When Li$_{2}$EuYO$_{4}$ (space group P2$_{1}$) is calculated with DFT-r2SCAN (remark: the magnetic order is undecided), the largest atomic moment is 5.91 μB, the magnetisation is 0.65 T and the lead of parallel spins over the best other order is 0.0 meV per magnetic atom.
When La$_{2}$ThPb (space group P4/mmm) is calculated with DFT-PBEsol, the formation energy is -0.31 eV per atom.
When KFeF4 (space group Cmcm) is calculated with DFT-HSE06, the volume is 15.6 Å³ per atom. Measurements on KFeF4 (Pmn21) find a volume of 15.11 Å³/atom (diffraction).
When K$_{2}$PtAs$_{2}$ (space group Cmcm) is calculated with DFT-r2SCAN, the density is 4.99 g/cm³ and the cohesive energy is 3.25 eV/atom.
We ran DFT-HSE06 on Cs2GeI2Cl4 (space group I4/mmm) and found that its computed least direct gap is 1.62 eV.
We ran DFT-r2SCAN on K2Pb2O3 (space group R-3m) (remark: without LO-TO splitting) and found that its highest zone-center phonon frequency is 660 cm⁻¹.
When LiFe$_{2}$ZnAs$_{2}$ (space group Pmma) is calculated with DFT-PBEsol, the longest distance from As to its first shell of neighbours is 2.776 Å.
When EuMgSi (space group Pnma) is calculated with DFT-PBE, the density is 4.78 g/cm³, the energy above competing phases is -49 meV/atom, the cohesive energy is 3.14 eV/atom and the states at Fermi level is 0.62 per eV per atom.
We ran r²SCAN+rVV10 on SrHfSeS$_{2}$ (space group Pnma) and found that its formation energy is -2.04 eV per atom.
We ran r²SCAN+D4 on TeCl$_{2}$F$_{2}$ (space group C2/c) and found that its density is 3.24 g/cm³ and its energy above competing phases is 67 meV/atom.
When LiAgBr$_{2}$ (space group P$\bar{4}$m2) is calculated with DD-RSH-CAM with spin-orbit coupling, the computed band gap is 5.38 eV.
We ran DFT-PBEsol on TiNiSi (space group F-43m) (+1.2% uniaxial strain along [001]) and found that its volume is 14.1 Å³ per atom. In experiments on unstrained TiNiSi (Pnma), the volume is 13.19 Å³/atom (diffraction).
We ran r²SCAN+D4 on Be (beryllium) (space group P6$_{3}$/mmc) (at 1.5 GPa) and found that its volume is 7.8 Å³ per atom. Experiment gives Be (P63/mmc) at ambient pressure a volume of 8.11 Å³/atom (diffraction).
We ran PET-OMat, quasi-harmonic to first order (on a structure that the potential relaxed and DFT didn't) on AgCd (space group Pnma) and found that its mean linear thermal expansion at 300 K by a learned potential is 31.1 10⁻⁶/K, its thermal expansion along a at 300 K by a learned potential is 7.3 10⁻⁶/K, its thermal expansion along b at 300 K by a learned potential is 47.6 10⁻⁶/K and its thermal expansion along c at 300 K by a learned potential is 38.5 10⁻⁶/K. In the lab, AgCd (Pm-3m) shows a linear thermal expansion coefficient of 20 10⁻⁶/K (293 K). In the lab, AgCd (cubic, Pm-3m) shows a linear thermal expansion coefficient of 20 10⁻⁶/K (298 K).
When BaCr$_{2}$P$_{2}$ (space group I4/mmm) is calculated with DFT-PBE, the density is 5.19 g/cm³, the cohesive energy is 4.11 eV/atom and the states at Fermi level is 0.67 per eV per atom.
We ran DFT-HSE06 on K$_{2}$AgLuCl$_{6}$ (space group Fm$\bar{3}$m) and found that its computed least direct gap is 5.49 eV, its density is 3.21 g/cm³ and its energy above competing phases is 23 meV/atom.
When GaAlSb$_{2}$ (space group P3m1) is calculated with PET-OMAD-S (machine-learned potential), the mean lattice thermal conductivity at 300 K is 25.67 W/(m K), the lattice thermal conductivity across the c axis at 300 K is 26.09 W/(m K), the lattice thermal conductivity along the c axis at 300 K is 24.82 W/(m K) and the mean lattice thermal conductivity at 300 K with a single isotope of each element is 26.13 W/(m K).
We ran DFT-PBEsol on purple plague (AuAl2) (space group Fm-3m) and found that its density is 7.713 g/cm³, its mean distance to the nearest neighbour is 2.598 Å, its lattice constant a is 6.001 Å and its mean distance from the Au site to its 8 nearest neighbours is 2.598 Å. In experiments on it, the density is 7.5 g/cm³ (C1) and a = 5.999 Å (CaF2 type).
We ran DFT-r2SCAN on hexagonal elpasolite Cs$_{2}$NaCrF$_{6}$ and found that its density is 4.46 g/cm³, its energy above competing phases is -42 meV/atom and its cohesive energy is 4.28 eV/atom.
We ran DFT-r2SCAN on Ce2CoGe (space group Amm2) and found that its density is 7.55 g/cm³, its energy above competing phases is 120 meV/atom, its cohesive energy is 4.61 eV/atom and its states at Fermi level is 0.86 per eV per atom.
When SO2Cl2 (space group Fdd2) is calculated with r²SCAN+rVV10, the formation energy is -0.87 eV per atom.
We ran DFT-HSE06 on Ba$_{3}$TiNb$_{2}$O$_{10}$ (space group Cmcm) and found that its computed band gap is 2.77 eV.
When a nanosheet of SbAsO$_{4}$ (space group P2$_{1}$/m) (1 layer) is calculated with rev-vdW-DF2, the cleavage energy is 0.45 J/m².
When ZrNi$_{2}$P$_{2}$ (space group I4/mmm) is calculated with derived from r²SCAN and from harmonic phonons (PBEsol), the harmonic heat capacity per volume at 298 K by PBEsol is 2.83 MJ/(m³·K).